First-principles data

## In4SbP3 (space group P-43m)
PBEsol results
mean linear thermal expansivity at 300 K: 4.885 ppm/°C
thermodynamic Grüneisen parameter γth at 300 K: 0.617
Cp at 300 K: 185.44 J/(mol K)
298.15 K entropy: 284.48 J/(mol K)

## B2AlN3 (space group P3m1)
PET-OMAD-S (machine-learned potential) results
lowest zone-center optical phonon frequency (negative if imaginary): 232.4 cm^-1
mean linear thermal expansivity at 300 K: 2.794 ppm/°C
linear thermal expansion coefficient perpendicular to the c axis at 300 K: 3.497 ppm/°C
αc at 300 K: 1.388 ppm/°C
thermodynamic Grüneisen parameter γth at 300 K: 0.900
Cp at 300 K: 70.02 J/(mol K)

## zinc-blende AlAs
PBE results
mean linear thermal expansivity at 300 K: 4.785 ppm/°C
thermodynamic Grüneisen parameter γth at 300 K: 0.618
Cp at 300 K: 44.48 J/(mol K)
298.15 K entropy: 55.48 J/(mol K)
measured: linear thermal expansion coefficient 5.2 10⁻⁶/K (sphalerite, 300 to 1100 K, mean, from lattice parameter data), Grüneisen parameter 0.66 (high-temperature value, thermal expansion), heat capacity 43.2 J/(mol K) (300 K, handbook value), standard entropy 60.2 J/(mol K) (cubic, 298 K)

## Y5Ge3 (space group P63/mcm)
PBEsol, harmonic results
upper bound over lower bound of the lowest phononic bandgap from DFT-PBEsol (taken as 1 without a gap): 1
PBEsol zero-point energy: 25.1 meV/atom
S_vib (298 K, PBEsol): 301.6 J/(mol K)

## Re6Sn3As11 (space group R3m), element: Sn
a learned potential, harmonic, on a structure that the potential relaxed and DFT didn't results
upper edge divided by lower edge of the lowest-frequency gap in the phonon spectrum computed with a machine-learning force field (1 without a gap): 1
EZP (ML potential): 34.2 meV/atom
vibrational contribution to the entropy at T = 298 K (ML potential): 606 J/(mol K)
average vibrational frequency of Sn from a machine-learning potential: 150 cm^-1
single-axis rms vibrational amplitude of tin at 298 K with a machine learning interatomic potential: 0.065 Å

## tetragonal MgH2
PBEsol results
mean linear thermal expansivity at 300 K: 4.750 ppm/°C
thermodynamic Grüneisen parameter γth at 300 K: 0.363
Cp at 300 K: 36.15 J/(mol K)
298.15 K entropy: 31.83 J/(mol K)
measured: heat capacity 35.4 J/(mol K) (single crystal, 298 K), standard entropy 31 J/(mol K) (298 K)

## KFeO2 (space group Pna21), element: K
a learned potential, harmonic, on a structure that the potential relaxed and DFT didn't results
upper edge divided by lower edge of the lowest-frequency gap in the phonon spectrum computed with a machine-learning force field (1 without a gap): 1.13
EZP (ML potential): 55.3 meV/atom
vibrational contribution to the entropy at T = 298 K (ML potential): 101.2 J/(mol K)
average vibrational frequency of K from a machine-learning potential: 132 cm^-1
single-axis rms vibrational amplitude of potassium at 298 K with a machine learning interatomic potential: 0.147 Å
measured: KFeO2 (Pbca): standard entropy 87.9 J/(mol K) (298 K)

## Heusler Ni2HfAl
PBEsol, quasi-harmonic to first order, at constant pressure results
heat capacity at constant pressure at 300 K by PBEsol: 97.2 J/(mol K)

## NbV2 (space group Fd-3m)
PBEsol, quasi-harmonic to first order, at constant pressure results
heat capacity at constant pressure at 300 K by PBEsol: 72.3 J/(mol K)

## NaCl-type NaI
PET-OMAD-S (machine-learned potential) results
mean linear thermal expansivity at 300 K: 43.95 ppm/°C
thermodynamic Grüneisen parameter γth at 300 K: 1.674
Cp at 300 K: 52.24 J/(mol K)
298.15 K entropy: 99.06 J/(mol K)
measured: linear thermal expansion coefficient 45.5 10⁻⁶/K (293 K), Grüneisen parameter 1.59 (298.15 K, thermodynamic), heat capacity 52.09 J/(mol K) (298 K), standard entropy 98.53 J/(mol K) (298 K)

## KPdH2 (space group P4/mmm)
PBEsol, harmonic, at constant volume results
PBEsol harmonic phonon heat capacity CV at 298 K: 65.6 J/(mol K)

## Al4As3P (space group P-43m)
PBEsol results
mean linear thermal expansivity at 300 K: 3.678 ppm/°C
thermodynamic Grüneisen parameter γth at 300 K: 0.517
Cp at 300 K: 174.16 J/(mol K)
298.15 K entropy: 208.32 J/(mol K)
double refraction (ne − no): 0.000

## half-Heusler MgAuSn (space group F-43m)
PBEsol results
lowest zone-center optical phonon frequency (negative if imaginary): 132.9 cm^-1
mean linear thermal expansivity at 300 K: 14.06 ppm/°C
thermodynamic Grüneisen parameter γth at 300 K: 1.806
Cp at 300 K: 74.07 J/(mol K)
298.15 K entropy: 117.51 J/(mol K)

## ThAl2 (space group P6/mmm)
r2SCAN, harmonic results
ω_upper/ω_lower of the lowest phonon gap (r2SCAN, 1 if none): 1.36
zero-point energy (ZPE) calculated with r2SCAN: 37.9 meV/atom
entropy of lattice vibrations at 298 K at the r2SCAN level: 92.4 J/(mol K)

## Tb2Rh3In (space group R-3m)
a learned potential, quasi-harmonic to first order, at constant pressure, on a structure that the potential relaxed and DFT didn't results
constant-pressure heat capacity at 300 K from a machine-learning potential: 147.6 J/(mol K)

## CaSeO2 (space group P1)
PBEsol, quasi-harmonic to first order, at constant pressure results
heat capacity at constant pressure at 300 K by PBEsol: 82.8 J/(mol K)